Calculated properties

## GeF3 (R-3)
r2SCAN meta-GGA results
static permittivity: 24.1

## Ba3B6O11(OH)2 (Pc)
r2SCAN meta-GGA results
static permittivity: 9.0

## Ca3Si2O6(OH)2·2H2O (Cc)
r2SCAN meta-GGA results
static permittivity: 8.0

## orthorhombic perovskite NaNiF3
r2SCAN+U and HSE06 results
static permittivity: 6.1
experiment: static permittivity 7.9 (single crystal, along b, 295 K, capacitance at 100 kHz)

## orthorhombic CsAlH4
r2SCAN meta-GGA results
static permittivity: 6.1

## SrAs2O4 (C2)
r2SCAN and r2SCAN+rVV10 results
static permittivity: 7.0

## InAu2AsSe4 (P1)
DFT (PBEsol) results
remark: doubtful
static permittivity: 16.8

## α-SrAl2O4
r2SCAN meta-GGA results
static permittivity: 8.8

## β-Al2TiO5 (Cmcm)
r2SCAN meta-GGA results
static permittivity: 14.3

## Cs2Te5 (Cmcm)
r2SCAN and r2SCAN+rVV10 results
static permittivity: 17.9

## perovskite GdTiO3
PBEsol+U results
static permittivity: 20.7

## MgCd2ZnO4 (Imma)
r2SCAN meta-GGA results
static permittivity: 18.0

## Na3Mn2SbO6 (C2/m)
r2SCAN+U and HSE06 results
static permittivity: 10.2

## FeCr2Se4 (C2/m)
r2SCAN and PBEsol+U results
static permittivity: 20.4

## chalcopyrite LiInTe2 (I-42d)
r2SCAN+D3(BJ) results
static permittivity: 9.0
experiment: static permittivity 7.9 (tetragonal)

## Sr2ZnIrO6 (P-1)
r2SCAN and HSE06 results
static permittivity: 23.4